Calculated properties

| crystal | symmetry | case | method | remark | result | experiment |
|---|---|---|---|---|---|---|
| InBN2 | P-4m2 | - | PBEsol | - | average electron effective mass 0.16 m0 | - |
| Al3In2P2As3 | #160 | neutral phosphorus on the arsenic site (site 2 of 3), 30-atom cell, from the pure elements | PBEsol | - | formation enthalpy -0.13 eV | - |
| wolframite-type TaGaO4 | #13 | - | r²SCANh | - | heat of formation -2.71 eV/atom | - |
| Au5Rb4 | #12 | - | r2SCAN | - | ρ_calc 7.38 g/cm^3; energy relative to competing phases 32 meV per atom; cohesive energy of the solid 2.54 eV/atom; density of states at the Fermi energy 0.27 per eV per atom | - |
| P2-CoNaO2 | - | - | r²SCAN+U | - | phonon mean free path at 50% cumulative lattice thermal conductivity at room temperature (BTE, r2SCAN+U) 43.1 nm; average κ_L at room temperature without isotope scattering (r2SCAN+U, phonon BTE) 39.51 W/mK | - |
| Ir3Pd3Pt4H2 | Pmm2 | wavelength: 633, thickness: 10 | PBEsol | - | CIELAB chroma 3; solar absorptivity of a planar surface 20 %; luminous transmittance in daylight (10 nm film) 18 %; hyperbolic bandwidth 0.00 eV; reflectivity difference ΔR between polarisations at λ = 633 nm 4 points; volume-normalized absorption cross-section of a small spherical particle in water, averaged over λ = 400–700 nm 11.2 μm² per μm³ | - |
| MgLi2GeO4 | #31 | - | HSE06 | - | computed band gap 5.85 eV | band gap = 5.47 eV (orthorhombic Pmn2_1, powder, 300 K, diffuse reflectance spectroscopy) |
| Au2Ag | #139 | - | r²SCAN with the coupling to phonons | - | Sommerfeld constant γ from r2SCAN 2.23 mJ/(mol K²) | - |
| CsCu4Se3 | P4/mmm | - | r²SCAN+rVV10 | - | ρ_calc 6.30 g/cm^3; energy relative to competing phases 20 meV per atom; cohesive energy of the solid 3.64 eV/atom; density of states at the Fermi energy 0.42 per eV per atom | - |
| zinc-blende GaP | F-43m | on the lattice of AlP | LDA | - | average electron effective mass 0.31 m0 | GaP (F-43m): electron mass = 0.25 m_e (n-type, cyclotron mass, B along [100], pulsed-field cyclotron resonance) |
| GaAs grown in a hydrogen ambient (10^−1 bar, 1000 °C, anion share 0.75) with Be at a doping level of 10^20.7 cm⁻³ and given a post-growth anneal at 550 °C | - | - | VASP (PBEsol with hybrid band edges) | in holes, at the solubility limit | common logarithm of the doping limit per cubic centimetre 20.33 | - |
| TiBaO2S | #6 | - | r2SCAN | - | harmonic mean of the directional hole effective masses 0.729 m0 | - |
| hcp Hf | P63/mmc | - | r2SCAN | - | cell volume per atom 22.4 Å3/atom | volume = 22.38 Å³/atom (diffraction) |
| Zn4Lu | #139 | - | r2SCAN | - | cell volume per atom 17.1 Å3/atom | - |
| MgO | - | - | PBEsol+D3(BJ) | - | G_Hill 143.1 GPa; Young's modulus (Voigt–Reuss–Hill average) 333.6 GPa; c11 335.7 GPa; c44 154.9 GPa; S-wave velocity of the polycrystalline material 6.296 km s⁻¹ | shear modulus = 130.3 GPa (periclase, 298 K, isotropic average), Young's modulus = 332 GPa (298 K, Irtran 5), C11 = 297.08 GPa (single crystal, 298 K), C44 = 156.13 GPa (single crystal, 298 K), transverse speed of sound = 5.963 km/s (polycrystal, 308 K, ultrasonic interferometry) |
| AgPt4Ge | #2 | - | r2SCAN | - | heat of formation -0.21 eV/atom | - |
| V2Mo | #227 | - | PBEsol | - | lowest optical phonon frequency at Γ (imaginary shown as negative) 185.8 cm^-1; electron-phonon interaction constant lambda 0.366; conduction-electron mean free path at room temperature 6.574 nm | - |
| CeKIO6 | #149 | no spin | r2SCAN | - | ρ_calc 4.22 g/cm^3; cohesive energy of the solid 4.25 eV/atom | - |
| InSbSe3 | #160 | 2D form, 2 layers | PBEsol+D3(BJ) | - | energy of cleavage 0.67 J/m2 | - |
| HfSiO4 | #141 | - | r2SCAN | - | cell parameter a 6.556 Å; unit-cell parameter c 5.966 Å; ρ_calc 7.009 g/cm^3; nearest-neighbor distance averaged over all atoms 1.704 Å | a = 6.57, c = 5.96 Å (hafnon), density = 6.976 g/cm³ (hafnon, zircon type, from X-ray cell) |
| PbHgBa | #194 | - | r2SCAN | - | ρ_calc 8.47 g/cm^3; cohesive energy of the solid 2.41 eV/atom; density of states at the Fermi energy 0.07 per eV per atom | - |
| SnSiGe2 | #160 | - | r2SCAN | - | cell parameter a 4.122 Å; unit-cell parameter c 20.29 Å; ρ_calc 4.872 g/cm^3; nearest-neighbor distance averaged over all atoms 2.461 Å | - |
| clausthalite (PbSe) | - | +1.5% biaxial strain in the (001) plane | WC | - | cell volume per atom 29.1 Å3/atom | unstrained PbSe (Fm-3m): volume = 28.67 Å³/atom (298 K, diffraction) |
| SnTiS4 | - | (110) surface slab, about 8 Å thick (on the ordered crystal's own axes), with Te for the outermost S | r2SCAN | - | E_vac − E_VBM 5.75 eV | - |